Calculated properties

DFT (PBEsol) gives Ti2Zn3Al3 [Pmmm] a B0 of 115 GPa. r2SCAN meta-GGA predicts that YPt₄Al [Cmmm] has a Pt–Al nearest-neighbor distance of 2.56 Å and an Y–Pt nearest-neighbor distance of 2.92 Å. r2SCAN+rVV10 with HSE06 band edges gives Pna21 CdP2(100) on Fdd2 PtF4(110) a barrier height for holes going from CdP₂ to PtF₄ of 1.36 eV and a barrier height for electrons going from PtF₄ to CdP₂ of 0.18 eV. r2SCAN+U gives CaCuTeO₅ [C2/c] a Neel temperature of 11 K, a MFA critical temperature Tc of 19 K, a paramagnetic Curie–Weiss temperature of -22 K, a magnon band width of 10 meV, a maximum spin-wave velocity of 5.8 km s⁻¹ and a lowest spin-wave speed c_min of 2.0 km s⁻¹. r2SCAN meta-GGA gives YMgO [Cmce] a spectral extent of optical hyperbolicity of 1.29 eV and an average interband ε₂ between 800 and 2500 nm of 43. r2SCAN+rVV10 gives NaAl(PO₄)F [C2/c] a volume per atom of 10.1 Å³/atom. Experimentally, it has a volume of 10.22 Å³/atom (diffraction). r2SCAN0 predicts that palmierite-type Ba3Nb2O8 [R-3m] has a calculated band gap of 7.24 eV. r2SCAN meta-GGA predicts that Rb₄LiPu₃O₁₂ [Fmm2] has a spacing between the uppermost valence band and the next one of like spin of 0.18 eV. r2SCAN meta-GGA predicts that N₂H₉InP₂O₈ [Fdd2] has a n (E ∥ a) of 1.634, a refractive index nb (E ∥ b) of 1.620 and a nc of 1.616. r2SCAN+rVV10 gives Cs₂CdI₃Br [Immm] a ΔE(VB1–VB2) of 0.00 eV. HSE06 hybrid DFT gives the Au₃Ag₆In₂ (001) surface [C2/m] (t_film = 10.1 Å) (remark: doubtful: it includes the strain energy of another functional's geometry) a specific surface energy of 0.85 J m-2. HSE06 hybrid DFT predicts that RhPd₂Sn [P4/mmm] has a calculated band gap of 0.00 eV. r2SCAN+rVV10 gives P6/mmm TiB2(0001) on Fm-3m Cs2GeF6(111), fit 3 (remark: this method failed a lab check: work of separation) a work of interfacial separation of 0.255 J m-2. r2SCAN meta-GGA gives Ba₂SrIn₂As₂P₂ [Cm] (remark: doubtful) an effective mass of electrons of 0.32 m₀. r2SCAN+rVV10 gives Sn₄PTe₂Se [P2/m] a reflectance at a wavelength of 450 nm of 70 %, a reflectance at a wavelength of 550 nm of 72 %, a reflectance at a wavelength of 633 nm of 72 % and a reflectance at a wavelength of 650 nm of 72 %. r2SCAN+rVV10 gives the Fm3̄m Al(110)/F4̄3m BeTe(110) interface a shortest distance across the interface of 2.48 Å and a dipole potential step across the interface of -0.229 eV. r2SCAN+rVV10 predicts that SrMgSb₂ [Pnma] has a plasma energy ħω_p of 0.88 eV, a square root of the mean-square Fermi velocity of 4.28 ×10⁵ m/s, a ρ0λ product of 437 ×10⁻¹⁶ Ω m², a minimum plasma frequency of 0.12 eV, a largest principal value of ωp of 1.40 eV and a product of bulk resistivity and mean free path (ρ0λ) along the optimal axis of 199 ×10⁻¹⁶ Ω m². r2SCAN meta-GGA gives La2PdInO6 [P21/c] an elastic modulus c11 of 217 GPa, an elastic modulus c12 of 133 GPa, an elastic modulus c13 of 119 GPa, an elastic modulus c22 of 210 GPa, an elastic modulus c23 of 115 GPa and an elastic modulus c33 of 239 GPa. PBEsol, with HSE06's band energies predicts that Ba3BiN [P63/mmc] (carriers: holes) has an acoustic-phonon contribution to the hole resistivity, to the nearest 5% of 0.00 % and a hole density-of-states effective mass (HSE06 bands) of 0.37 m₀. r2SCAN+rVV10 predicts that TaW₂Se₄S₂ [R3m] has a formation enthalpy of -0.81 eV/atom. r2SCAN + SOC predicts that NaIBr₃ [P1̄] has a SOC-induced valence-band spin splitting of 0.00 meV, an α (VB spin splitting) of 0.00 eV Å, a conduction band spin-splitting energy of 0.00 meV and a spin-splitting strength α in the conduction band of 0.00 eV Å. r2SCAN meta-GGA predicts that NbPdPtAl [P4mm] has a B0 of 207 GPa. vdW-DF3-opt2 gives TmOCl [R3̄m] (remark: 4f moments left out) a net magnetization of 0.00 μB/atom. r2SCAN+rVV10 gives LaYNiS5 [P21/m] a volumetric mass density of 4.55 g/cc, an E_compound − E_competing phases of 193 meV atom⁻¹ and an E_coh of 5.15 eV/atom. r2SCAN meta-GGA gives MgRuIr₆ [P4/mmm] a D(EF) of 0.68 per eV per atom. r2SCAN+rVV10 gives glassy Ta₀.₄₄Si₀.₃₁Hf₀.₂₅Ox (remark: a learned potential made the glass) a gravimetric density of 6.258 g/cc, a modulus of elasticity of 84.802 GPa, an average coordination number of the cations of 5.188, an avg. bond length of 1.910 Å and a ΔE_form of -3.152 eV/atom. r2SCAN shifted to the HSE06 gap predicts that Ba3TmRu2O9 [P63/mmc] has a RI (long-wavelength limit) of 2.45, an ε_inf of 5.98, an index of refraction n for 589 nm light of 2.38, a Δn(λ → ∞) of 0.355, an optical birefringence at 589 nm of 0.852 and an E_onset (direct absorption, α = 1/μm) of 1.67 eV. r2SCAN with HSE06 band edges predicts that the Eu_Li defect in Li₂MgBr₄ [Cmmm] has a (2+/1+) level relative to the valence band maximum of 1.18 eV, a (2+/1+) level's depth below the conduction band minimum of 4.63 eV, a (1+/0) level relative to the valence band maximum of 5.28 eV, a donor ionization energy (1+/0) of 0.53 eV, an acceptor ionization energy (0/1−) of 5.43 eV and a (0/1−) level's depth below the conduction band minimum of 0.38 eV. r2SCAN meta-GGA gives Na₄Mn₃TaS₈ [R3̄m] a net magnetization of 0.29 μB/atom. r2SCAN meta-GGA predicts that BaReH₉ [Cmcm] has a r.m.s. amplitude of vibration of hydrogen parallel to the a axis at 298 K of 0.203 Å, a b-axis RMS displacement of H at 298 K of 0.212 Å and a √⟨u_c²⟩ of H at 298 K of 0.197 Å. r2SCAN meta-GGA gives Ba₂Ag₂Al [C2/c] a barium 5d density of states at the Fermi energy per eV per barium atom of 0.66, a silver 4d density of states at the Fermi energy per eV per silver atom of 0.050 and an aluminum 3p density of states at the Fermi energy per eV per aluminum atom of 1.04. r2SCAN meta-GGA gives Ni₂Pt₂Zn₃ [C2/m] a principal EFG component Vzz at the Ni site of -0.40 ×10²¹ V/m², an asymmetry parameter of the electric field gradient at Ni of 0.00, a modulus of the nickel nuclear quadrupole coupling e²Qq/h of 1.57 MHz and a position of the highest-frequency peak in the nickel NQR spectrum of 0.785 MHz.